Calculated properties

We ran r2SCAN on BaMn2Sn2 (I4/mmm) and found that its B0 is 49 GPa.
We ran PBEsol on wurtzite zinc oxide (-0.8% (11-20) biaxial strain) and found that its strain energy per atom is 1.164 meV atom⁻¹ and its mean biaxial stress (tension positive) is -1.419 GPa.
We ran r2SCAN on WFe2Ni (P4/mmm) and found that its lowest optical phonon frequency at Γ (imaginary shown as negative) is 157.9 cm-1.
When Ba2CeCu2Te5 (C2/m) is calculated with r²SCAN+rVV10, the elastic stiffness constant C11 is 51.7 GPa, the elastic stiffness constant C12 is 34.2 GPa, the elastic stiffness constant C13 is 30.5 GPa, the elastic stiffness constant C22 is 78.5 GPa, the elastic stiffness constant C23 is 18.0 GPa and the elastic stiffness constant C33 is 63.3 GPa.
We ran r²SCAN+U shifted to the HSE06 gap on Ag2MnF6 (C2/m) and found that its static refractive index n(0) is 1.89, its electronic contribution to the dielectric constant is 3.58, its n at 589 nm is 2.02, its birefringence in the long-wavelength limit is 0.071, its 589 nm birefringence is 0.140 and its constringence is 6.8.
When Cu2GeP2 (I-42d) is calculated with HSE06 (remark: doubtful: it includes the strain energy of another functional's geometry), the formation energy is -0.07 eV per atom.
When gallium trichloride (P-1) (under 3 GPa pressure) is calculated with SevenNet-0+D3(BJ) (machine-learned potential), the average volume per atom is 22.9 Å^3/atom. In the lab, GaCl3 (C2/m) at ambient pressure shows a volume of 29.31 Å³/atom (diffraction).
We ran HSE06 on the B_Si defect in grossular (Ca3Al2Si3O12) and found that its donor level (1+/0) above Ev is 1.53 eV, its donor level (1+/0) below Ec is 5.54 eV, its acceptor level (0/1-) above Ev is 1.73 eV and its acceptor level (0/1-) below Ec is 5.34 eV.
We ran r²SCAN+rVV10 on Sn2SeS3 (Pm) (remark: without LO-TO splitting) and found that its top zone-centre optical mode is 330 cm-1.
We ran r²SCAN with spin–orbit coupling on Cr4GeAsN2 (P-6m2) and found that its MCA constant is -0.51 MJ/m³ and its E_MCA is -0.076 meV per magnetic atom.
We ran r2SCAN on Mg2Pt2Al (Immm) and found that its worst-axis ρ0λ is 20.8 ×10⁻¹⁶ Ω m².
When the neutral V_As defect (site 2 of 3) in GaAl5As3Sb3 (Pm) (24 atoms per supercell, pure elements as reference) is calculated with r2SCAN, the E_form is 4.18 eV.